Calculated properties

HSE06 predicts that Cs3SeO4F (space group I4/mcm) has a volume of 23.1 Å³/atom.

r2SCAN+rVV10 gives Cu2ZnSiTeS3 (space group Cm) a volume of 19.6 Å³/atom.

r2SCAN gives LaCrMnC2 (space group I-4m2) a volume of 13.2 Å³/atom.

r2SCAN predicts that CrTiSi3C5 (space group P3m1) (+1% equibiaxial strain in (0001)) has a volume of 11.3 Å³/atom.

PET-OMat-S (machine-learned potential) gives Nb4VB6 (space group Cmmm) a volume of 10.6 Å³/atom.

r2SCAN+rVV10 gives a substitutionally disordered alloy of (V0.625Mn0.375)2O5 (space group Pmmn) a volume of 12.3 Å³/atom.

r2SCAN gives YWN3 (space group P21/m) a volume of 15.6 Å³/atom.

r2SCAN+D3(BJ) predicts that 1T-TiSe2 (uniaxial [11-20] strain of +1.5%) has a volume of 21.9 Å³/atom. In experiments on unstrained TiSe2 (P-3m1), the volume is 21.80 Å³/atom (diffraction).

PBEsol predicts that NbSe (space group P63/mmc) has a volume of 17.3 Å³/atom.

r2SCAN gives Li6O2(O2) (space group P2/m) a volume of 8.3 Å³/atom.

r2SCAN predicts that Mn5PdPt4 (space group Pmmm) has a volume of 14.7 Å³/atom.

r2SCAN gives Sr3CuRhO6 (space group C2/c) a volume of 13.6 Å³/atom.